Computed values

When Pu2Pt2In (P4/mbm) is calculated with r²SCAN (remark: not the ground state), the magnetization M is 2.04 μB/atom.
We ran HSE on a neutral vacant oxygen site (Va$_{O}$) (site 1 of 3) in Hf$_{3}$VO$_{8}$ (No. 12) (supercell size: 36 atoms) (remark: doubtful: the result may owe much to the strain of another method's geometry) and found that its calculated largest energy gap near the Fermi level is 1.489 eV and its calculated gap between the highest occupied and lowest unoccupied levels is 0.777 eV.
We ran r²SCAN on Co$_{2}$NiCuN (No. 123) and found that its optical reflectivity R at 450 nm is 39 %, its optical reflectivity R at 550 nm is 46 %, its optical reflectivity R at 633 nm is 51 % and its optical reflectivity R at 650 nm is 52 %.
When MgZnTeSe (No. 156) is calculated with HSE, the calculated VBM–CBM gap is 2.23 eV.
We ran r2SCAN+rVV10 on a-Si$_{29.1}$Mg$_{6.4}$O$_{64.5}$ (remark: a learned potential made the glass) and found that its mass density (ρ) is 2.37 g/cm3.
When a-Al$_{26.4}$Si$_{9.4}$Zr$_{1.9}$O$_{62.3}$ is calculated with r2SCAN+rVV10 (remark: a learned potential made the glass), the average Born dynamical charge of aluminum is 2.78 e, the average Born dynamical charge of oxygen is -1.79 e, the average Born dynamical charge of silicon is 3.20 e and the average Born dynamical charge of zirconium is 4.33 e.
When a neutral vacant aluminum site (Va$_{Al}$) in PtAuAl$_{4}$ (No. 123) (supercell size: 24 atoms) is calculated with MS-B86bl, the near-Fermi-level density of states (DOS, window half-width ≈ 0.4 eV) is 0.344 states/eV per atom.
When La$_{3}$ThO$_{6}$I (No. 63) is calculated with r²SCAN, the calculated density is 6.24 g/cm3 and the cohesion energy is 6.89 eV per atom.
When PaNiAs (No. 187) is calculated with r²SCAN, the electric field gradient (EFG) V$_{zz}$ at nickel nuclei is -0.66 ×10²¹ V/m², the EFG asymmetry parameter η at the Ni site is 0.00, the magnitude of the Ni quadrupole coupling constant is 2.57 MHz, the highest Ni NQR frequency is 1.28 MHz, the electric field gradient (EFG) V$_{zz}$ at arsenic nuclei is -3.26 ×10²¹ V/m² and the EFG asymmetry parameter η at the As site is 0.00.
When MoSe2 (P63/mmc) is measured, the C11 is 191 GPa (single crystal, micro-Brillouin light scattering), the C12 is 49 GPa (single crystal, micro-Brillouin light scattering), the C33 is 54.9 GPa (femtosecond pump-probe) and the C44 is 17.75 GPa (Raman spectroscopy). We ran r2SCAN+rVV10 on 2H-molybdenum diselenide (No. 194) and found that its C11 is 182 GPa, its C12 is 47.8 GPa, its C13 is 14.6 GPa, its C33 is 37.8 GPa and its C44 is 8.4 GPa.
When ordered Hf$_{0.25}$Ti$_{0.75}$Se$_{2}$ (No. 12) ((001) in-plane biaxial strain of -0.75%) is calculated with GGA-PBEsol, the atomic volume is 21.3 Å³/atom.
When Cd$_{4}$Be$_{3}$Si$_{3}$O$_{12}$Te (No. 218) is calculated with r²SCAN (remark: signs depend on the cell's orientation), the d$_{14}$ is 3.9 pC/N.